Compound & Space group & System & Theory & Formation energy from the elements [eV/atom] & experiment \\
\hline
PdBi0.25Te0.75 & P63/mmc & randomly substituted solid solution & DFT (r2SCAN) & -0.35 & - \\
Ni3Sn-type LaAl3 & P63/mmc & - & r2SCAN+D3 & -0.47 & formation enthalpy -176 kJ/mol, or -0.456 eV/atom (powder, direct calorimetry) \\
MnZnGa & Cmcm & - & DFT (r2SCAN) & -0.09 & - \\
orthorhombic Ag2BiGeSe4 & Pmn21 & - & r2SCAN+rVV10 & -0.16 & - \\
tetragonal KLaTe4 & P4/nbm & - & r2SCAN+rVV10 & -1.19 & - \\
rhombohedral lithium beryllium phosphate (LiBePO4) & R3 & - & DFT (r2SCAN) & -2.70 & - \\
monoclinic ordered LiCuMg0.5Zn0.5CrO4 & P2/m & - & r2SCAN+U & -1.93 & - \\
orthorhombic BiGa2LaO6 & Imm2 & - & SevenNet-0+D3(BJ) (machine-learned potential) & -2.21 & - \\